First-principles data

r2SCAN meta-GGA run on HfCs2O3 (#63) finished: density = 6.33 g/cm³, energy above competing phases = -71 meV/atom, cohesive energy = 5.40 eV/atom
r2SCAN+rVV10 run on wurtzite ZnO (#186) finished: density = 5.77 g/cm³, energy above competing phases = -954 meV/atom, cohesive energy = 3.93 eV/atom; vs experiment: density 5.66 g/cm³ (300 K), cohesive energy 728.18 kJ/mol (standard enthalpy of atomisation at 298 K)
DFT (PBEsol) run on AuCu3-type Pt3Lu finished: density = 19.36 g/cm³, mean distance to the nearest neighbour = 2.846 Å, lattice constant a = 4.025 Å, mean distance from the Lu site to its 12 nearest neighbours = 2.846 Å; vs experiment: a = 4.027 Å (diffraction)
r2SCAN meta-GGA run on Ru3CeC (#221) finished: density = 10.53 g/cm³, cohesive energy = 6.35 eV/atom, states at Fermi level = 0.38 per eV per atom
PBE+U run on RuFeSr2O6 (#12) finished: density = 5.73 g/cm³
DFT (PBE) run on PdRb2TeO5 (#11) finished: density = 3.94 g/cm³, energy above competing phases = -24 meV/atom, cohesive energy = 3.78 eV/atom
r2SCAN+rVV10 run on marcasite FeTe2 (Pnnm) finished: density = 8.23 g/cm³, energy above competing phases = -35 meV/atom, cohesive energy = 3.41 eV/atom; vs experiment: density 8.067 g/cm³ (frohbergite, calculated from X-ray cell), cohesive energy 3.02 eV per atom (atomization enthalpy at 298 K, from formation enthalpy)
r2SCAN+rVV10 run on HfCuNaS3 (#63) finished: density = 5.29 g/cm³, energy above competing phases = -32 meV/atom, cohesive energy = 4.93 eV/atom